First-principles data

MgZrPt₂Zn₂ [P3̄m1] by r2SCAN meta-GGA → volume 16.6 Å³/atom
TlB₄N₄ [P2/m] by r2SCAN+rVV10 → volume 12.4 Å³/atom
CsRbH₂BrCl₃ [C2] by DFT (PBEsol) → volume 28.8 Å³/atom
iron monoboride [P6̄m2], under biaxial strain of +2.25% in the (112̄0) plane by r2SCAN meta-GGA → volume 8.3 Å³/atom; vs measured: unstrained FeB (Pnma): volume 8.23 Å³/atom (300 K, diffraction)
Zr₆PdZn [I4/mmm] by r2SCAN meta-GGA → volume 20.9 Å³/atom
Ta4WMo2As2 [I4/mmm] by r2SCAN+rVV10 → volume 16.6 Å³/atom
NbPt₃Al₂ [P4/mmm] by r2SCAN meta-GGA → volume 14.9 Å³/atom
C₉H₁₄O₄S [P1̄] by r2SCAN+rVV10 → volume 8.5 Å³/atom
K₂NaLuP₂ [Ibam] by r2SCAN+rVV10 → volume 28.4 Å³/atom
RbBrF₂ [R3̄m], under biaxial strain of -1.5% in the (0001) plane by r2SCAN meta-GGA → volume 26.8 Å³/atom
Cu₉Ga₄ [P4̄3m] by r2SCAN meta-GGA → volume 12.4 Å³/atom
HP1-SiS2 [P21/c] by BEEF-vdW → volume 25.3 Å³/atom; vs measured: SiS2 (I-42d): volume 21.34 Å³/atom (diffraction)
VCo₃Al₂ [P4/mmm], -2.4% axial strain in the [001] direction by r2SCAN meta-GGA → volume 11.6 Å³/atom
hafnium oxysulfide [P4/nmm] by HSEsol → volume 13.1 Å³/atom
α-molybdic oxide [Pnma] by r2SCAN+D4 → volume 12.6 Å³/atom; vs measured: volume 12.69 Å³/atom (diffraction)
YbAgGe [P-62m] by r2SCAN meta-GGA → volume 20.6 Å³/atom; vs measured: volume 19.81 Å³/atom (diffraction)
NbZn₂ [I4/mmm] by HSE06 hybrid DFT → volume 15.4 Å³/atom; vs measured: NbZn2 (P63/mmc): volume 15.02 Å³/atom (diffraction)
LiSrPd [P4/nmm] by r2SCAN meta-GGA → volume 23.7 Å³/atom
Fe₄Ni₃ [P1̄] by r2SCAN meta-GGA → volume 11.3 Å³/atom
magnesium gallium selenide [P4̄2m] by SOGGA → volume 24.5 Å³/atom
Hf4TiMo [Amm2], at 8 GPa by r2SCAN meta-GGA → volume 19.1 Å³/atom
La2PtCuGe2 [P-6m2] by DFT-LDA → volume 21.4 Å³/atom
CuGeSiP₃ [Cm] by r2SCAN meta-GGA → volume 18.5 Å³/atom
ZnV₃O(PO₄)₃ [P2₁/m] by r2SCAN+U → volume 11.7 Å³/atom